DFT results

Within DFT-r2SCAN, Ag1 Mg1 O2 (space group Cmmm) is found to have an elastic constant (C11) of 253 GPa, an elastic constant (C12) of 58.1 GPa, an elastic constant (C13) of 26.9 GPa, an elastic constant (C22) of 321 GPa, an elastic constant (C23) of 120 GPa and an elastic constant (C33) of 274 GPa.

Within r²SCAN+rVV10 shifted to the HSE06 gap, C2 F4 I2 (space group P21/c) is found to have a refractive index at 589 nm (at 26° from c) of 1.63, a refractive index at 589 nm (at 54° from a) of 2.01 and a refractive index at 589 nm (along b) of 2.03.

TiO2(101) [I41/amd] on a Ba3SiO5(110) substrate was studied in r²SCAN+rVV10, where its work of separation equals 1.61 J/m², its shortest distance across equals 1.78 Å and its interface dipole equals 3.01 eV.

Se5 Te1 (space group C2) was studied in r²SCAN+rVV10 shifted to the HSE06 gap, where its calculated onset above band gap equals 0.12 eV, its onset of direct absorption at 10 per μm equals 1.93 eV, its direct absorption at 589 nm equals 27 per μm and its efficiency of an ideal solar cell 0.5 μm thick by direct absorption equals 28.2 %.

When In2Te5 (C2/c) is measured, the volume is 35.19 Å³/atom (diffraction). In2Te5(I) (space group Cc) was studied in r²SCAN+rVV10, where its volume equals 35 Å³ per atom.

Within r²SCAN+rVV10, amorphous Hf46Al26La15Zr13 oxynitride with 34% N (remark: a learned potential made the glass) is found to have a harmonic heat capacity (500 K) of 0.385 J/(g K) and a harmonic heat capacity (600 K) of 0.399 J/(g K).

Mo3S2SeTe3 (space group Cm) (at 6 GPa) was studied in PET-OMAD-S+D3(BJ) (machine-learned potential), where its lowest optical phonon at the zone centre (negative if imaginary) equals 90.09 cm⁻¹.

As2 In1 Na1 Sr1 (space group C2/m) was studied in DFT-r2SCAN, where its r2SCAN gap without the coupling equals 0.60 eV.

Valence-band holes in beta-lithium orthoarsenate was studied in HSE06 with spin–orbit coupling, where its Seebeck coefficient at 300 K (doping 1e+18 per cm³) equals 693 μV/K, its Seebeck coefficient at 300 K (doping 1e+19 per cm³) equals 496 μV/K, its Seebeck coefficient at 300 K (doping 1e+20 per cm³) equals 306 μV/K and its Seebeck coefficient at 300 K (doping 1e+21 per cm³) equals 152 μV/K.

Cu1 La2 O2 (space group I4/mmm) (in the unit cell of La2ZnO2) was studied in DFT-r2SCAN (remark: doubtful), where its phonon-limited resistivity at 300 K equals 70 μΩ cm.

YbGa2Al2 (space group I4/mmm) was studied in revTPSS, where its density of states within about 0.2 eV of the Fermi level equals 0.310 states/eV per atom.

Within DFT-r2SCAN, In2 Mn3 Ti6 Tl1 (space group Cmmm) is found to have a volume of 16 Å³ per atom.

Within DFT-r2SCAN, Cr1 Ru1 Ta6 (space group I4/mmm) is found to have a formation energy of -0.1 eV per atom.

Ba2La4Sb3N2 (space group I4/mmm) was studied in r²SCAN+rVV10, where its quadrupole coupling size (La) equals 127 MHz, its highest NQR line (La) equals 26.9 MHz, its field gradient Vzz (N) equals 1.95 ×10²¹ V/m², its field gradient's asymmetry (N) equals 0.00, its quadrupole coupling size (N) equals 0.961 MHz and its highest NQR line (N) equals 0.721 MHz.

Within DFT-r2SCAN, Cu1 K1 S4 Sc2 (space group Cmcm) is found to have a hole mass (along a) of 0.38 m_e, a hole mass (along c) of 1.2 m_e and a hole mass (along b) of 2.5 m_e.

Within DFT-r2SCAN, BaIn2 (space group Imma) is found to have a nearest neighbours (In–In) of 3.01 Å and a nearest neighbours (Ba–In) of 3.56 Å.

Within DFT-r2SCAN, Bi6 O16 Ti1 V2 (space group C2) is found to have an elastic constant (C11) of 84.0 GPa, an elastic constant (C12) of 24.5 GPa, an elastic constant (C13) of 47.1 GPa, an elastic constant (C22) of 133 GPa, an elastic constant (C23) of 28.8 GPa and an elastic constant (C33) of 135 GPa.

Mn2 Si1 Ti1 (space group Fm-3m) was studied in DFT-r2SCAN, where its formation energy equals -0.4 eV per atom.

Within r²SCAN+rVV10, GeS monolayer contacted by ZrC(100) (remark: the sheet didn't stay whole) is found to have a unrelaxed work of separation of 0.921 J/m², a spacing of 2.79 Å, a work function of the contact of 3.99 eV and a change of vacuum level on adding the sheet of 0.512 eV.

A substitutional carbon impurity at the nitrogen site (C_N) in zinc titanium nitride (ZnTiN2) (space group I-42d) (1 of 16 replaced) was studied in B1WC, where its calculated widest gap near the Fermi level equals 1.327 eV, its calculated gap between filled and empty levels equals 1.327 eV, its net spin moment of the cell equals 1 μB and its largest spin moment on one atom equals 0.284 μB.

CrGe2Br6 (space group C2/m) was studied in r²SCAN+U+rVV10 shifted to the HSE06 gap, where its calculated onset above band gap equals 1.10 eV, its onset of direct absorption at 10 per μm equals 4.74 eV, its direct absorption at 589 nm equals 0.00 per μm and its efficiency of an ideal solar cell 0.5 μm thick by direct absorption equals 1.4 %.

Within DFT-r2SCAN, Ag1 S4 V2 (space group C2/m) is found to have a shear modulus of 19.1 GPa, a Young's modulus of 52.2 GPa, a Poisson ratio of 0.37, a density of 4.40 g/cm³, a hydrostatic bulk modulus of 62.9 GPa and a universal anisotropy index of 11.

Sb2Te(0001) on a Ta2C(0001) substrate was studied in r²SCAN+rVV10, where its work of separation equals 2.00 J/m², its shortest distance across equals 2.72 Å and its contact potential equals -0.94 eV.

Within DFT-r2SCAN, In14 Sn1 Zn1 (space group P4/mmm) is found to have a reflectance (450 nm) of 90 %, a reflectance (550 nm) of 90 %, a reflectance (633 nm) of 90 % and a reflectance (650 nm) of 90 %.

Ba4 Bi1 I5 (space group Immm) was studied in r²SCAN+rVV10, where its energy above hull equals 35 meV/atom, its cohesive energy equals 3.73 eV/atom, its density equals 4.79 g/cm³ and its formation energy with spin-orbit coupling equals -1.838 eV/atom.

Within DFT-r2SCAN, nickel arsenide sulfide (NiAsS) (space group P213) is found to have a magnetisation of 0.046 T and a spin polarisation at Fermi level of -40 %.

The (11-3) surface of La2ZnIrO6 (space group P21/c) (ending in O over 3 O, from the bulk band edges) was studied in DFT-r2SCAN, where its surface electron affinity equals 4.3 eV.

Within r²SCAN with HSE06 band edges, a cadmium antisite on the copper site (Cd_Cu) in wurtzite-stannite Cu2CdSiSe4 (growth conditions most conducive to defect formation) (remark: further charges may be stable) is found to have a formation energy with Fermi level at valence band top (charge +1) of -0.11 eV and a formation energy with Fermi level at valence band top (charge 0) of 1.44 eV.

Within DFT-r2SCAN, a neutral S-on-Se antisite in Ba3SSe2 (space group P-3m1) (24-atom cell) is found to have a mean outward shift of the defect site's first shell of neighbours of -0.044 Å and a largest shift of a host atom of 0.044 Å.

Within r²SCAN+rVV10, C8H7NO6 (space group P21/m) is found to have a field gradient Vzz (N) of 1.98 ×10²¹ V/m², a field gradient's asymmetry (N) of 0.70, a quadrupole coupling size (N) of 0.978 MHz and a highest NQR line (N) of 0.905 MHz.

Bi1 In3 S6 (space group P21/m) was studied in r²SCAN+rVV10, where its mean Bader basin volume (Bi) equals 21.3 Å³, its mean Bader basin volume (In) equals 16.0 Å³ and its mean Bader basin volume (S) equals 26.9 Å³.

Within r²SCAN+rVV10, a neutral missing strontium atom (v_Sr) (next to 3 Se and 3 Te) in Se1 Sr3 Te2 (space group P-3m1) (supercell of 24 atoms) is found to have a calculated widest gap near the Fermi level of 2.320 eV and a calculated gap between filled and empty levels of 0.000 eV.